DFT results

SevenNet-l3i5+D3(BJ) (machine-learned potential) gives Sb2Se4Te (C2/m) a shear modulus (Hill average) of 8.32 GPa, a Young's modulus (Hill average) of 20.53 GPa, a highest zone-centre vibration of the computed cell of 225.5 cm⁻¹ and a Poisson's ratio (Hill average) of 0.234.
PET-OMat-S (machine-learned potential) gives AlIn5P5Sb (P3m1) a shear modulus (Hill average) of 27.54 GPa, a Young's modulus (Hill average) of 70.82 GPa, an elastic constant C11 of 93.51 GPa, an elastic constant C12 of 35.83 GPa, an elastic constant C13 of 31.85 GPa and an elastic constant C33 of 110.8 GPa.
SevenNet-0 (machine-learned potential) predicts that SrCaPt2Ga (Imm2) has a shear modulus (Hill average) of 19.82 GPa, a Young's modulus (Hill average) of 54.58 GPa, a Poisson's ratio (Hill average) of 0.377, a longitudinal speed of sound in a polycrystal of 3.426 km/s, a transverse speed of sound in a polycrystal of 1.523 km/s and an elastic Debye temperature of 180.3 K.
MACE-MPA-0+D3(BJ) (machine-learned potential) gives Ba2CN2BrI (Cm) a shear modulus (Hill average) of 9.12 GPa, a Young's modulus (Hill average) of 25.30 GPa, a Poisson's ratio (Hill average) of 0.387, a longitudinal speed of sound in a polycrystal of 3.366 km/s, a transverse speed of sound in a polycrystal of 1.445 km/s and an elastic Debye temperature of 159.5 K.
PET-OMAD-S (machine-learned potential) predicts that BaInP (P3m1) has a shear modulus (Hill average) of 20.33 GPa, a Young's modulus (Hill average) of 51.14 GPa, an elastic constant C11 of 64.29 GPa, an elastic constant C12 of 18.91 GPa, an elastic constant C13 of 26.15 GPa and an elastic constant C33 of 47.08 GPa.
PET-MAD-S 1.6 (machine-learned potential) gives CdPt8 (I4/mmm) a shear modulus (Hill average) of 51.15 GPa, a Young's modulus (Hill average) of 141.5 GPa, an elastic constant C11 of 268.4 GPa, an elastic constant C12 of 158.3 GPa, an elastic constant C13 of 176.4 GPa and an elastic constant C33 of 263.3 GPa.
PET-OMat-S (machine-learned potential) gives MnZn5 (Cmmm) a shear modulus (Hill average) of 32.06 GPa, a Young's modulus (Hill average) of 85.08 GPa, a Poisson's ratio (Hill average) of 0.327, a longitudinal speed of sound in a polycrystal of 4.104 km/s, a transverse speed of sound in a polycrystal of 2.081 km/s and an elastic Debye temperature of 286.3 K.
PBEsol gives CsRbIn2I6 (Cm) a shear modulus (Hill average) of 1.77 GPa, a Young's modulus (Hill average) of 4.54 GPa, a Poisson's ratio (Hill average) of 0.285, a longitudinal speed of sound in a polycrystal of 1.229 km/s and a transverse speed of sound in a polycrystal of 0.674 km/s.
PET-OMat-S (machine-learned potential) gives FeHf4Pt (P4/mcc) a shear modulus (Hill average) of 31.95 GPa, a Young's modulus (Hill average) of 88.96 GPa, an elastic constant C11 of 200.2 GPa, an elastic constant C12 of 155.6 GPa, an elastic constant C13 of 80.23 GPa and an elastic constant C33 of 212.2 GPa.
PET-MAD-S 1.6 (machine-learned potential) predicts that Br6Rb2Se (Fm-3m) (on the lattice of Rb2SeCl6) has a shear modulus (Hill average) of 15.13 GPa, a Young's modulus (Hill average) of 39.83 GPa, an elastic constant C11 of 48.34 GPa, an elastic constant C12 of 30.05 GPa, an elastic constant C44 of 21.20 GPa and a Poisson's ratio (Hill average) of 0.316.
MACE-MPA-0 (machine-learned potential) gives BaBiCuSe3 (Cmcm) a shear modulus (Hill average) of 13.49 GPa, a Young's modulus (Hill average) of 36.23 GPa, a Poisson's ratio (Hill average) of 0.343, a longitudinal speed of sound in a polycrystal of 2.952 km/s, a transverse speed of sound in a polycrystal of 1.442 km/s and an elastic Debye temperature of 159.6 K.
PET-MAD-S 1.6 (machine-learned potential) predicts that AlKS2 (I-4m2) has a shear modulus (Hill average) of 25.01 GPa, a Young's modulus (Hill average) of 62.91 GPa, an elastic constant C11 of 114.0 GPa, an elastic constant C12 of 1.47 GPa, an elastic constant C13 of 21.53 GPa and an elastic constant C33 of 74.49 GPa.
PET-OMAD-S (machine-learned potential) gives CuHfIn (Immm) (remark: doubtful: the cell is unstable against strain in DFT) a shear modulus (Hill average) of 33.12 GPa, a Young's modulus (Hill average) of 90.24 GPa, a Poisson's ratio (Hill average) of 0.362, a longitudinal speed of sound in a polycrystal of 3.722 km/s, a transverse speed of sound in a polycrystal of 1.730 km/s and an elastic Debye temperature of 221.9 K.
rigid-ion Morse (force field) predicts that ScZnAlO4 (R3m) has a shear modulus (Hill average) of 72.03 GPa, a Young's modulus (Hill average) of 193.1 GPa, an elastic constant C11 of 295.1 GPa, an elastic constant C12 of 162.0 GPa, an elastic constant C13 of 151.2 GPa and an elastic constant C33 of 292.1 GPa.
LDA gives ordered Ba0.5Sr0.5Cl2 (P4/mmm) a shear modulus (Hill average) of 15.93 GPa, a Young's modulus (Hill average) of 43.01 GPa, an elastic constant C11 of 67.96 GPa, an elastic constant C12 of 41.14 GPa and an elastic constant C13 of 33.23 GPa.
PET-OMat-S (machine-learned potential) gives Co2PtRh5 (I4/mmm) a shear modulus (Hill average) of 121.7 GPa, a Young's modulus (Hill average) of 303.4 GPa, an elastic constant C11 of 379.0 GPa, an elastic constant C12 of 66.81 GPa, an elastic constant C13 of 148.3 GPa and an elastic constant C33 of 312.9 GPa.
PBEsol gives Al2Ga4N3P3 (C222) a shear modulus (Hill average) of 64.55 GPa, a Young's modulus (Hill average) of 164.2 GPa, a Poisson's ratio (Hill average) of 0.272, a Vickers hardness (empirical estimate) of 9.747 GPa, a longitudinal speed of sound in a polycrystal of 6.952 km/s and a transverse speed of sound in a polycrystal of 3.891 km/s.
SevenNet-l3i5 (machine-learned potential) gives HfPtSr (P4/nmm) a shear modulus (Hill average) of 14.62 GPa, a Young's modulus (Hill average) of 40.51 GPa, an elastic constant C11 of 71.80 GPa, an elastic constant C12 of 48.13 GPa, an elastic constant C13 of 48.80 GPa and an elastic constant C33 of 99.37 GPa.
PET-OMat-S (machine-learned potential) predicts that Zr3MoCu2 (P4/mmm) has a shear modulus (Hill average) of 33.37 GPa, a Young's modulus (Hill average) of 91.48 GPa, an elastic constant C11 of 172.5 GPa, an elastic constant C12 of 100.9 GPa, an elastic constant C13 of 95.62 GPa and an elastic constant C33 of 140.5 GPa.
PBEsol gives YGG (Ia-3d) a shear modulus (Hill average) of 84.30 GPa, a Young's modulus (Hill average) of 216.9 GPa, an elastic constant C11 of 274.3 GPa, an elastic constant C12 of 116.7 GPa and an elastic constant C44 of 88.19 GPa. Experimentally, it has a shear modulus of 92 GPa (garnet, single crystal, average from measured elastic constants, Brillouin scattering), a Young's modulus of 235 GPa (garnet, single crystal, average from measured elastic constants, Brillouin scattering), a C11 of 290.3 GPa (ultrasonic velocities), a C12 of 117.3 GPa (garnet, single crystal, 300 K) and a C44 of 95.5 GPa (garnet).
PET-OMat-S (machine-learned potential) predicts that ordered Cd0.6Hg0.4S0.8Te0.2 (Imm2) has a shear modulus (Hill average) of 14.65 GPa, a Young's modulus (Hill average) of 39.86 GPa, a Poisson's ratio (Hill average) of 0.360, a longitudinal speed of sound in a polycrystal of 3.390 km/s, a transverse speed of sound in a polycrystal of 1.586 km/s and an elastic Debye temperature of 174.3 K.
PET-OMAD-S (machine-learned potential) predicts that CuPt2Sc (P4/mmm) has a shear modulus (Hill average) of 82.94 GPa, a Young's modulus (Hill average) of 215.3 GPa, an elastic constant C11 of 266.2 GPa, an elastic constant C12 of 131.1 GPa, an elastic constant C13 of 135.8 GPa and an elastic constant C33 of 258.5 GPa.
LDA predicts that F6SrW (R-3m) (remark: doubtful: the cell is unstable against strain in DFT) has a shear modulus (Hill average) of 22.33 GPa, a Young's modulus (Hill average) of 62.32 GPa, an elastic constant C11 of 140.7 GPa, an elastic constant C12 of 77.10 GPa, an elastic constant C13 of 67.94 GPa and an elastic constant C33 of 191.8 GPa.
PBEsol predicts that ordered Ca3Si0.5Ge0.5O (Fm-3m) has a shear modulus (Hill average) of 53.60 GPa, a Young's modulus (Hill average) of 125.8 GPa, a highest zone-centre vibration of the computed cell of 392.1 cm⁻¹, a Poisson's ratio (Hill average) of 0.174, a longitudinal speed of sound in a polycrystal of 6.682 km/s and a transverse speed of sound in a polycrystal of 4.198 km/s.
PET-OMat-S (machine-learned potential) predicts that Ir5Mo (Cmmm) has a shear modulus (Hill average) of 197.3 GPa, a Young's modulus (Hill average) of 492.7 GPa, a Poisson's ratio (Hill average) of 0.248, a longitudinal speed of sound in a polycrystal of 5.432 km/s, a transverse speed of sound in a polycrystal of 3.142 km/s and an elastic Debye temperature of 424.5 K.
PBEsol predicts that GeInKO6Si (C2) has a shear modulus (Hill average) of 49.61 GPa, a Young's modulus (Hill average) of 127.2 GPa, a highest zone-centre vibration of the computed cell of 961.6 cm⁻¹, an energy of mixing from KInGe2O6 and KInSi2O6 in the C2/c structure of 4.107 meV/atom, a Poisson's ratio (Hill average) of 0.282 and a longitudinal speed of sound in a polycrystal of 6.015 km/s.
SevenNet-l3i5+D3(BJ) (machine-learned potential) predicts that ordered Cd0.25Mg0.75S0.75Se0.25 (Pmm2) has a shear modulus (Hill average) of 15.09 GPa, a Young's modulus (Hill average) of 41.53 GPa, a Poisson's ratio (Hill average) of 0.376, a longitudinal speed of sound in a polycrystal of 4.915 km/s, a transverse speed of sound in a polycrystal of 2.192 km/s and an elastic Debye temperature of 255.9 K.
PET-MAD-S 1.6 (machine-learned potential) predicts that ordered Cd0.5Mg0.5S0.25Te0.75 (Amm2) has a shear modulus (Hill average) of 13.85 GPa, a Young's modulus (Hill average) of 37.33 GPa, a highest zone-centre vibration of the computed cell of 287.1 cm⁻¹, a Poisson's ratio (Hill average) of 0.347, a longitudinal speed of sound in a polycrystal of 3.616 km/s and a transverse speed of sound in a polycrystal of 1.749 km/s.
PBEsol predicts that Pb2SSe2Sn (P-3m1) has a shear modulus (Hill average) of 31.85 GPa, a Young's modulus (Hill average) of 80.46 GPa, an elastic constant C11 of 97.04 GPa, an elastic constant C12 of 28.76 GPa, an elastic constant C13 of 44.03 GPa and an elastic constant C33 of 81.63 GPa.
PBEsol gives HfMo2N4Nb (P3m1) a shear modulus (Hill average) of 147.6 GPa, a Young's modulus (Hill average) of 385.6 GPa, an elastic constant C11 of 565.1 GPa, an elastic constant C12 of 226.7 GPa, an elastic constant C13 of 204.9 GPa and an elastic constant C33 of 579.3 GPa.
PET-MAD-S 1.6 (machine-learned potential) predicts that As3Cd2KMg2 (R-3m) has a shear modulus (Hill average) of 26.48 GPa, a Young's modulus (Hill average) of 65.04 GPa, an elastic constant C11 of 89.75 GPa, an elastic constant C12 of 33.46 GPa, an elastic constant C13 of 14.63 GPa and an elastic constant C33 of 64.06 GPa.
PET-OMat-S+D3(BJ) (machine-learned potential) predicts that ClI2Sc (C2/m) has a shear modulus (Hill average) of 6.50 GPa, a Young's modulus (Hill average) of 16.66 GPa and a Poisson's ratio (Hill average) of 0.282.